Computed values

Compound & Space group & System & expt. & Functional & Remark & Result \\
\hline
Co4 Mg1 O36 P12 & P1 & - & - & r²SCAN+U & - & mean Mg Bader volume 4.7 Å³; mean Co Bader volume 8.4 Å³; mean P Bader volume 2.8 Å³; mean O Bader volume 15.0 Å³ \\
CdPSe3 on WSe2 & - & - & - & HSE06 with r²SCAN's spin-orbit shift & - & calculated band gap E$_{g}$ of WSe$_{2}$ 1.720 eV; calculated band gap E$_{g}$ of CdPSe$_{3}$ 2.368 eV \\
H1 Na1 O4 Si1 Zn1 & P2$_{1}$2$_{1}$2$_{1}$ & - & - & r²SCAN & - & mean atomic volume 11.5 A^3/atom \\
CuZnHgBTe4 & I-4 & - & - & PET-OMAD-S (machine-learned potential) & - & mean atomic volume 25.7 A^3/atom \\
ilmenite NiTiO$_{3}$ & - & - & highest zone-centre phonon 705 cm⁻¹ (powder, Raman spectroscopy) & B3LYP & not the ground state; without LO-TO splitting & maximum zone-center phonon frequency (no LO-TO splitting) 709 cm⁻¹ \\
PbHg4F10 & I4/m & - & - & r²SCAN & - & m$_{e}$* (DOS) 1.5 m0; effective density of states at the conduction band edge at 300 K 4.6e+19 per cm³; energy offset of the second conduction band from the first 2.01 eV; hole effective mass 4.2 m0; hole density-of-states effective mass 10 m0; N$_{V}$ (300 K) 8.3e+20 per cm³ \\
parawollastonite (CaSiO$_{3}$) & - & gadolinium dopant on a calcium site, site multiplicity 4, Wyckoff letter e, coordinates 0.03 0.12 0.25 & - & r²SCAN with HSE06 band edges & - & number of unpaired non-4f electrons (q = +1) 0.00; number of unpaired non-4f electrons (q = 0) 1; number of unpaired non-4f electrons (q = -1) 0.00 \\
NaCSO$_{3}$Cl$_{3}$·H$_{2}$O & P2$_{1}$/c & - & - & r²SCAN+rVV10 & - & conduction-band mass along the layers 4.2 m0; m$_{e}$* (DOS) 8.6 m0; effective density of states at the conduction band edge at 300 K 6.3e+20 per cm³; energy offset of the second conduction band from the first 0.00 eV; hole effective mass 22 m0; in-plane hole effective mass 18 m0 \\
C2 Pt1 U2 & I4/mmm & lanthanum dopant on a uranium site, 1-in-10 replacement & - & GGA-PBEsol & - & lattice parameter a 3.501 angstrom; c 12.43 angstrom; mean dopant-site bond length (CN = 5) 2.636 angstrom; relative variation of the volume per atom 1.628 % \\
Ag1 Al4 Au3 Sr2 & P$\bar{4}$m2 & - & - & r²SCAN & metallic, and in good metals electrons carry most of the heat & ratio of bulk modulus to shear modulus 2.62; longitudinal sound velocity 3.95 km s⁻¹; shear wave velocity 1.99 km s⁻¹; average speed of sound 2.23 km s⁻¹; Debye temperature 239 K; minimum lattice thermal conductivity 0.57 W/mK \\
Ca1 Ge1 Rh1 Si2 & I4mm & - & - & GGA-PBEsol & - & softest optical mode frequency at q = 0 (negative if unstable) 115.4 cm⁻¹ \\
H1 Ho1 O1 & F$\bar{4}$3m & - & - & r²SCAN shifted to the HSE06 gap & - & direct absorption onset at α = 10 μm⁻¹ 5.48 eV; α at 589 nm (direct transitions only) 0.00 per μm; limiting efficiency of a 0.5-micrometre-thick solar cell based on the direct absorption spectrum 0.0 % \\